Computed values

KTlAg2Br6 (R3, rhombohedral); HSE06; calculated energy gap 1.27 eV
AgAl5S8 (F-43m, cubic); r2SCAN; mean phonon frequency ⟨ω⟩ for Ag atoms 104 cm^-1; mean phonon frequency ⟨ω⟩ for Al atoms 282 cm^-1; mean phonon frequency ⟨ω⟩ for S atoms 272 cm^-1
Sr3InP3(001) surface (Pnma, orthorhombic), Sr-terminated, with Sr and P beneath, from the bulk band edges; r2SCAN+rVV10; surface ionization energy 2.40 eV
MgRuO4 (Pnc2); r2SCAN; volumetric mass density 4.97 g/cc
Zr3B4 (Immm, orthorhombic); r2SCAN; stiffness matrix element C11 467 GPa; stiffness matrix element C12 82.1 GPa; stiffness matrix element C13 76.5 GPa; stiffness matrix element C22 382 GPa; stiffness matrix element C23 117 GPa; stiffness matrix element C33 371 GPa
ScNiIrZn (Pmmm, orthorhombic); r2SCAN; imaginary part of the interband dielectric function at 3 eV 13; imaginary part of the interband dielectric function at 5 eV 9.2
TiVS3 (P21/m); r2SCAN; unsigned quadrupole coupling constant (QCC) of V 3.28 MHz; highest ν_NQR(V) 0.656 MHz
WMo3Re4 (Pmm2); PBEsol; ωln 13.8 meV; intrinsic London penetration depth 58 nm; intrinsic coherence length ξ0 13 nm; superconducting gap variation over the Fermi surface 29 %; twice the first moment of the Eliashberg function α²F(ω) 378 meV²
Bi3ScS6 (P21/m, monoclinic); r2SCAN+rVV10; phonon free energy at 50 K 30 meV/atom; phonon free energy at 100 K 25 meV/atom; phonon free energy at 200 K 4 meV/atom; phonon free energy at 298 K -28 meV/atom; phonon free energy at 600 K -170 meV/atom; phonon free energy at 1000 K -416 meV/atom
Pb2VO2(SeO3)2Cl (P21, monoclinic); r2SCAN; unsigned quadrupole coupling constant (QCC) of Cl 3.48 MHz; highest ν_NQR(Cl) 1.75 MHz
anorpiment (As2S3) (P-1), O on S's site, site 2i at 0.24 0.38 0.25, in the growth that favours it most; r2SCAN+rVV10 with HSE06 band edges; E_form at the VBM (q = 0) 0.29 eV; E_form at the VBM (q = -1) 3.28 eV; E_form at the VBM (q = -2) 5.27 eV
La8AgGa2 (C2/m, monoclinic); r2SCAN; width of the photon-energy range with hyperbolic dispersion 0.00 eV; mean interband ε″ (800–2500 nm) 53
RbPr(CO3)2 (C2/c); r2SCAN; me* 1.20 m₀
Sr3Fe2RhO9 (P4/mmm); r2SCAN+U; Bader partial charge averaged over Sr sites 1.64 e; Bader partial charge averaged over Fe sites 1.96 e; Bader partial charge averaged over Rh sites 1.76 e; Bader partial charge averaged over O sites -1.18 e
amorphous In42Sn27Ge18Zr13 oxide; r2SCAN+rVV10 (remark: a learned potential made the glass; this method failed its lab check; its conductivities tend to be low); thermal conductivity (Allen-Feldman, 300 K) 0.779 W/(m·K); thermal diffusivity α at 300 K 0.321 mm²/s
CsNp(SO4)2 (P21/c); r2SCAN; net magnetization 0.33 μB/atom
CsNaTeSe (P3m1, trigonal); MS1; hole effective mass mh* harmonically averaged over directions 1.733 m₀
Sr3ZnO4 (Cmmm, orthorhombic), CB electrons; r2SCAN + SOC; thermopower S with 1e+18 carriers/cm³ at 300 K -356 uV/K; thermopower S with 1e+19 carriers/cm³ at 300 K -170 uV/K; thermopower S with 1e+20 carriers/cm³ at 300 K -49 uV/K
NdAgAs2 (P4/nmm, tetragonal); r2SCAN; volumetric mass density 7.68 g/cc
Al6N5As (R3, rhombohedral), biaxially strained by -1% in the (0001) plane; TASK; me* 0.29 m₀
Lu4SiAsSe2 (P2/m), spin-orbit: if heavy; the bands' velocities (r2SCAN, with PBEsol's spin-orbit correction); Drude plasma frequency calculated with r2SCAN 4.01 eV
Ca8Pt2Sn (C2/m, monoclinic); r2SCAN; principal component of the electric field gradient at the tin site 9.01 ×10²¹ V/m²; quadrupole asymmetry parameter for tin 0.46
TiNbZnIn (Pmmm, orthorhombic); r2SCAN; avg. Bader vol. (Ti) 11.9 Å^3; avg. Bader vol. (Nb) 18.8 Å^3; avg. Bader vol. (Zn) 17.1 Å^3; avg. Bader vol. (In) 21.4 Å^3
MgB2O4 (C2/c, monoclinic); r2SCAN; single-axis rms displacement u_rms (Mg, 0 K) 0.050 Å; single-axis rms displacement u_rms (B, 0 K) 0.049 Å; single-axis rms displacement u_rms (O, 0 K) 0.048 Å
BaMoCl6 (R-3); r2SCAN+U+rVV10 shifted to the HSE06 gap; calculated E_onset − Eg 0.35 eV; photon energy at which the direct absorption coefficient reaches 10 μm⁻¹ 2.56 eV; optical absorption coefficient for vertical transitions at a wavelength of 589 nm 0.30 per μm; theoretical maximum power conversion efficiency of a 0.5 μm thick solar cell from direct absorption 19.8 %
CdI2 on Cu2WS4; r2SCAN+rVV10 with HSE06 band edges (remark: this method failed a lab check: barrier for holes); ΔEv (Cu2WS4 relative to CdI2) 0.307 eV
IrSnSe (P21/c, monoclinic); PBEsol; average volume per atom 20.0 Å^3/atom
Li2Sn(OH)6·2H2O (P21/c, monoclinic); r2SCAN+rVV10; average volume per atom 7.8 Å^3/atom; vs experimental value: volume = 8.04 Å³/atom (100 K, diffraction)
CaNiCuAs2 (I-4m2, tetragonal); r2SCAN; principal component of the electric field gradient at the arsenic site 16.7 ×10²¹ V/m²; quadrupole asymmetry parameter for arsenic 0.06; unsigned quadrupole coupling constant (QCC) of As 126 MHz; highest ν_NQR(As) 62.9 MHz
A15 Ti3Au(110) surface, terminated by a half-occupied layer of Au, with Ti beneath; r2SCAN; E_vac − EF 3.94 eV
calcium-ferrite-type CaGa2O4; r2SCAN; modulus of elasticity in shear 103 GPa; Young's modulus E 261 GPa
SrCaIrO6 (P-31c, trigonal); r2SCAN; T_ord (mean field) 199 K; Curie–Weiss temperature 199 K; magnon energy bandwidth 145 meV